Calculated properties

formula, symmetry, system, expt., functional, remark, result
SrPd2Zn4, P42/mnm, -, -, DFT-r2SCAN, -, formation enthalpy -0.50 eV atom⁻¹
CoZrLa, P4/nmm, -, -, DFT-r2SCAN, -, mean atoms-in-molecules (AIM) basin volume for La 25.5 Å3; mean atoms-in-molecules (AIM) basin volume for Zr 17.0 Å3; mean atoms-in-molecules (AIM) basin volume for Co 24.2 Å3
Ga3In3Zn4As6Te4, P1, -, -, r2SCAN+rVV10, -, density 5.61 g/cm³; decomposition energy (negative if stable) 23 meV/atom; cohesive energy per atom 3.04 eV atom⁻¹
Pm-3m ScPt(110) on top of P42/mnm TiO2(110), -, -, -, r2SCAN+rVV10, -, d_min (film–substrate) 2.12 Å; potential step due to the interface dipole -1.38 eV
ordered Mg0.25Cd0.75S, P-43m, temperature: 300, -, "Boltzmann equation in PET-MAD, on a structure that the potential relaxed and DFT didn't", -, "isotropic average of the lattice thermal conductivity κl at 300 K from MLP-based BTE calculations 8.71 W/(m K); κph at 300 K along the most thermally conductive direction, from the BTE using a machine learning potential (MLP) 8.71 W/(m K); lattice thermal conductivity along the least conductive direction at 300 K (BTE, machine-learned potential) 8.71 W/(m K); ratio of maximum to minimum directional lattice thermal conductivity at 300 K from the Boltzmann transport equation with a machine learning interatomic potential 1.00; isotopically pure mean κL at 300 K (MLIP, BTE) 8.94 W/(m K); mean ratio of phonon linewidth to phonon frequency at 300 K from the Boltzmann equation with MLIP force constants 1.75 %"
ordered Na0.5Li0.5O, P63/mmc, "(11-20)-oriented surface, d_slab = 6.6 Å", -, r2SCAN+D4, -, valence band maximum below the vacuum level 3.86 eV
"Zr2Si contact on Si(111), with Pt segregated at the interface", -, -, -, r2SCAN with HSE06 band edges, this method failed its lab check, Schottky barrier Φn 0.54 eV; Schottky barrier Φp 0.58 eV
CsPdHg3, Pm-3m, -, -, DFT-r2SCAN, -, DOS at the Fermi level (SOC included) 0.34 per eV per atom
NbSbO4, Pna21, -, -, "r2SCAN for the defects, against the other code's G0W0 band edges", -, depth of the n-type pinning level below the G₀W₀ quasiparticle CBM 0.91 eV
NiCaSi3, Cmmm, -, -, DFT-r2SCAN, -, density 3.65 g/cm³; decomposition energy (negative if stable) 12 meV/atom; cohesive energy per atom 4.64 eV atom⁻¹; total DOS at the Fermi energy 0.28 per eV per atom
ReGd2B6, Pbam, -, -, DFT-r2SCAN, -, DOS at the Fermi level (SOC included) 0.22 per eV per atom
ZnAu2Pt, P4mm, -, -, r2SCAN+rVV10, -, formation enthalpy -0.23 eV atom⁻¹
C4H9CuNO3, P21/c, -, -, r2SCAN+rVV10 shifted to the HSE06 gap, -, "threshold energy for direct absorption of 1 per micrometer 4.14 eV; theoretical absorption onset energy minus bandgap 0.02 eV; threshold energy for direct absorption of 10 per micrometer 4.14 eV; linear absorption coefficient (direct transitions, 589 nm) 0.00 per μm; η_max of an ideal 0.5 μm thick solar cell (direct transitions only) 0.0 %"
Al2Rb2Sb2O7, P-3m1, -, -, DFT-r2SCAN, -, pressure derivative of the band gap -40.2 meV/GPa; theoretical dE_g/d ln V 1.76 eV; theoretical rate of change of the minimum vertical gap with the natural logarithm of volume 0.94 eV; K 43.8 GPa
MgMnFeO4, P4122, -, -, DFT-HSE06, -, theoretical direct band gap 2.18 eV
Zn2CdTe3, Cc, (101)-oriented surface, -, DFT-r2SCAN, -, γ_surf 0.30 J/m2
HoTlTe2, R-3m, -, -, r2SCAN+rVV10, 4f moments left out, net magnetic moment μ 0.00 μB/atom
ordered Mg0.5Hg0.5Se, C2/c, -, -, DFT-PBEsol, -, average distance from the Se site to its 3 nearest neighbors 2.589 Å
Cu2MnTeO6, R3, "neutral point defect v(Cu) (3-fold site), 40-atom simulation cell", -, DFT (LDA), -, theoretical energy of the lowest unoccupied state relative to the highest occupied state 0.000 eV
GeP, R3m, -, GeP (C2/m): band gap 0.9 eV, DFT-HSE06, -, theoretical direct band gap 1.73 eV; theoretical band gap with SOC 0.43 eV; theoretical direct band gap with SOC 1.73 eV
"PbZr0.75Ti0.25O3–PbSnO3 heterointerface, coherently strained to (001)-oriented PbSnO3", -, -, -, a dielectric-dependent hybrid + SOC, -, valence band offset ΔEv (positive if lower in PbSnO3) 0.319 eV; theoretical Eg(PbZr0.75Ti0.25O3) 3.182 eV; theoretical Eg(PbSnO3) 3.003 eV
PbZr2P, P63/mmc, -1.5% (10-10) biaxial strain, -, LAK, "doubtful: the average over energy may be far from the value at the Fermi level itself, and can even change the other way", N(E) within ~0.2 eV of EF 0.682 states/eV per atom
glassy (Al2O3)0.333(CaO)0.667, -, -, -, DFT-r2SCAN, a learned potential made the glass, static dielectric constant 10.746
C6H12O12·2H2O, P-1, -, -, r2SCAN+rVV10, -, formation enthalpy -0.93 eV atom⁻¹